According to DFT (PBEsol), rhombohedral Sb (R-3m) (+1% biaxial strain in the (0001) plane) has a cell volume per atom of 30 Å3/atom. In experiments on unstrained Sb (R-3m), the volume is 29.99 Å³/atom (78 K, diffraction).
At the r2SCAN meta-GGA level, rocksalt barium sulfide shows a cell volume per atom of 33 Å3/atom. As measured, it has a volume of 32.58 Å³/atom (diffraction).
At the DFT (PBE) level, SiGe (P-6m2) shows a cell volume per atom of 22 Å3/atom.
At the HSE06 hybrid DFT level, BeAlH5 (P21) shows a cell volume per atom of 9 Å3/atom.
According to r2SCAN meta-GGA, CaHo3Ni4B16 (Pm) has a cell volume per atom of 10 Å3/atom.
According to r2SCAN+rVV10, Mn3Se4 (Fd-3m) has a cell volume per atom of 22 Å3/atom.
According to DFT (PBEsol), hcp Hf (P63/mmc) has a cell volume per atom of 22 Å3/atom. Experimentally, it has a volume of 22.38 Å³/atom (diffraction).
At the r2SCAN meta-GGA level, Cu11S8 (R3m) shows a cell volume per atom of 16 Å3/atom.
According to PET-OMat-S (machine-learned potential), LiMgAs (F-43m) has a cell volume per atom of 20 Å3/atom.
At the r2SCAN+rVV10 level, V3F7 (C2/c) shows a cell volume per atom of 12 Å3/atom.
According to HSE06 hybrid DFT, CuBe2BS4 (Pna21) has a cell volume per atom of 14 Å3/atom.
At the DFT-LDA level, Ca2ScNbO6 (R3) shows a cell volume per atom of 12 Å3/atom.
At the DFT (PBE) level, antifluorite sodium oxide (under an applied pressure of 7.5 GPa) shows a cell volume per atom of 13 Å3/atom. Experimentally, Na2O (Fm-3m) at ambient pressure has a volume of 14.25 Å³/atom (diffraction).
According to r2SCAN meta-GGA, NaAlSe2 (I-42d) has a cell volume per atom of 26 Å3/atom. Experimentally, NaAlSe2 (C2/c) has a volume of 24.88 Å³/atom (diffraction).
At the PET-OMAD-S+D3(BJ) (machine-learned potential) level, ordered Cd0.5Hg0.5I2 (P-4m2) shows a cell volume per atom of 37 Å3/atom.
According to r2SCAN meta-GGA, ordered Sr0.75Ca0.25O (Pm-3m) has a cell volume per atom of 16 Å3/atom.
According to r2SCAN meta-GGA, δ-AuSn has a cell volume per atom of 23 Å3/atom. Experiment gives it a volume of 22.35 Å³/atom (diffraction).
At the DFT (PBEsol) level, zincblende aluminum phosphide (F-43m) shows a cell volume per atom of 20 Å3/atom.
According to SCC-DFTB (tight binding), silver (Fm-3m) ((001) biaxial strain, ε = +0.75%) (remark: doubtful: the k-mesh, or the interpolation on it, may be too coarse) has a cell volume per atom of 19 Å3/atom. As measured, unstrained Ag (Fm-3m) has a volume of 17.05 Å³/atom (293 K, diffraction).
According to PET-MAD-S 1.6 (machine-learned potential), B2AlN3 (I-4m2) has a cell volume per atom of 7 Å3/atom.
At the r2SCAN meta-GGA level, PtZnSn (F-43m) shows a cell volume per atom of 20 Å3/atom.
According to r2SCAN meta-GGA, Rb3Mn5O12 (P-1) has a cell volume per atom of 14 Å3/atom.
At the r2SCAN meta-GGA level, cesium auride (F-43m) shows a cell volume per atom of 67 Å3/atom. In the lab, CsAu (Pm-3m) shows a volume of 38.71 Å³/atom (diffraction).
At the MACE-MPA-0 (machine-learned potential) level, fluorite-type cobalt disilicide (Fm-3m) (under an applied pressure of 5 GPa) shows a cell volume per atom of 13 Å3/atom. When CoSi2 (Fm-3m) at ambient pressure is measured, the volume is 12.87 Å³/atom (diffraction).
According to r2SCAN meta-GGA, NaCaBi (Pnma) has a cell volume per atom of 33 Å3/atom.
At the r2SCAN+rVV10 level, Gd2NI3 (C2/m) shows a cell volume per atom of 31 Å3/atom.
At the r2SCAN meta-GGA level, K3Ag3P2 (R-3m) shows a cell volume per atom of 26 Å3/atom.
According to GFN1-xTB (tight binding), C (Fd-3m) has a cell volume per atom of 6 Å3/atom. In experiments on C (Fd-3m), the volume is 5.67 Å³/atom (293 K, diffraction).
At the r2SCAN meta-GGA level, NaAgBi2S4 (C2/m) shows a cell volume per atom of 23 Å3/atom.
According to DFT (PBEsol), antifluorite sodium telluride has a cell volume per atom of 32 Å3/atom. Experiment gives it a volume of 32.60 Å³/atom (diffraction).
At the r2SCAN meta-GGA level, Lu2Ni14As3 (R32) shows a cell volume per atom of 12 Å3/atom.
At the r2SCAN+rVV10 level, Be2SbI (I-42d) shows a cell volume per atom of 24 Å3/atom.